Simulation summary

When Gd7Ti8O26 in P1 is calculated with r²SCAN+U, the per-atom electron population of the occupied Gd(5d) states is 1.1, the DOS-weighted average of E − E_VBM over occupied Gd 5d states is -4.55 eV, the per-atom electron population of the occupied Gd(4f) states is 7.1, the DOS-weighted average of E − E_VBM over occupied Gd 4f states is -4.24 eV, the per-atom electron population of the occupied Ti(3d) states is 1.9 and the DOS-weighted average of E − E_VBM over occupied Ti 3d states is -5.06 eV.
When the (001) surface of SrCaNiP2O8 in P-1 (outermost layer Ni, subsurface O) is calculated with r²SCAN+U, the offset of the empty surface band minimum below the bulk CBM is 0.28 eV and the direction-averaged surface stress (tensile positive) is 1.5 N/m.
We ran r2SCAN meta-GGA on ordered ZnTe0.5S0.5 in Cm and found that its Pugh's ratio B/G is 2.06, its longitudinal acoustic velocity is 4.46 km s⁻¹, its transverse acoustic velocity is 2.42 km s⁻¹, its mean sound velocity v_m is 2.70 km s⁻¹, its θ_D is 280 K and its minimum lattice thermal conductivity κ_min is 0.63 W m-1 K-1.
We ran r2SCAN meta-GGA on Pd6ZrCa in P4/mmm and found that its optical absorption per unit volume of a small spherical particle in water between 400 and 700 nm is 11 μm²/μm³ and its optical absorption per unit volume of a small spherical particle in water between 700 and 1350 nm is 3.8 μm²/μm³.
When interstitial H in α-MoO3 in Pnma is calculated with r²SCAN+rVV10 with HSE06 band edges (remark: further charges may be stable), the E_ZPL (hole capture, initial charge 0) is 2.14 eV, the Franck–Condon shift for hole capture at charge 0 is 0.45 eV, the mean phonon energy of the q → q + 1 hole-capture transition with q = 0 is 81 meV, the S (Huang–Rhys, lower bound) for h⁺ capture at q = 0 is 5.5, the classical barrier for nonradiative hole capture in charge state 0 is 1.61 eV and the PL band maximum ħω_max for radiative capture of a VBM hole in charge state 0 is 1.69 eV.
When Sn3LiI8 in R-3m is calculated with r²SCAN+rVV10, the enthalpy of formation is -0.62 eV atom⁻¹.
When the (100) surface of In4PtPdBa2 in Amm2 (outermost layer In, subsurface BaPt) is calculated with r2SCAN meta-GGA, the vacuum work function is 3.74 eV.
When alpha-ZrSi in Pnma is calculated with B3LYP, the cell parameter a is 7.075 angstrom, the unit cell dimension b is 3.822 angstrom and the c-axis length is 5.338 angstrom. Measurements on ZrSi (Pnma) find a = 6.993, b = 3.784, c = 5.3 Å (powder, Debye-Scherrer XRD, on the paper's own axes).
When TiTe3 (titanium tritelluride) in P21/m is calculated with r²SCAN+rVV10, the 44 component of the elastic stiffness tensor in Voigt notation is 20.6 GPa, the 55 component of the elastic stiffness tensor in Voigt notation is 4.3 GPa, the 66 component of the elastic stiffness tensor in Voigt notation is 15.8 GPa, the 15 component of the elastic stiffness tensor in Voigt notation is 0.7 GPa, the 25 component of the elastic stiffness tensor in Voigt notation is -0.3 GPa and the 35 component of the elastic stiffness tensor in Voigt notation is 0.1 GPa.
We ran r²SCAN+U on CrNbO4 (chromium niobate) in Pbcn and found that its mean atoms-in-molecules (AIM) charge on Cr is 1.93 e, its mean atoms-in-molecules (AIM) charge on Nb is 2.87 e and its mean atoms-in-molecules (AIM) charge on O is -1.20 e.
We ran full matrix elements in PBEsol, on HSE06's bands on InCu2BSe4 in I-4 and found that its electron mobility μ_e (full matrix elements) is 1300 cm2/V·s.
When Au3K3Br8 in C2/c is calculated with HSE06 hybrid DFT, the calculated energy gap is 0.83 eV.
We ran r2SCAN meta-GGA on Al8Ir2Ge in C2/m and found that its EFG V_zz (Ge) is -6.76 ×10²¹ V/m², its Ge-site field-gradient asymmetry parameter is 0.91, its Ge NQCC (absolute value) is 32.0 MHz and its highest Ge NQR frequency is 4.96 MHz.
When MgSiS3 in R-3 is calculated with r²SCAN+D3(BJ)-ATM, the calculated minimum direct band gap is 2.272 eV.
When Nb3MnO6 in C2/m is calculated with HSE06 hybrid DFT, the maximum magnitude of the atomic-sphere moment μ(Mn) is 4.33 μ_B and the maximum magnitude of the atomic-sphere moment μ(Nb) is 0.21 μ_B.
We ran DD-RSH-CAM on the point defect Sb(As) in SbO5As in P212121 and found that its (0/+) thermodynamic transition level above the valence band edge is 2.44 eV and its (0/+) thermodynamic transition level below the conduction band edge is 3.86 eV.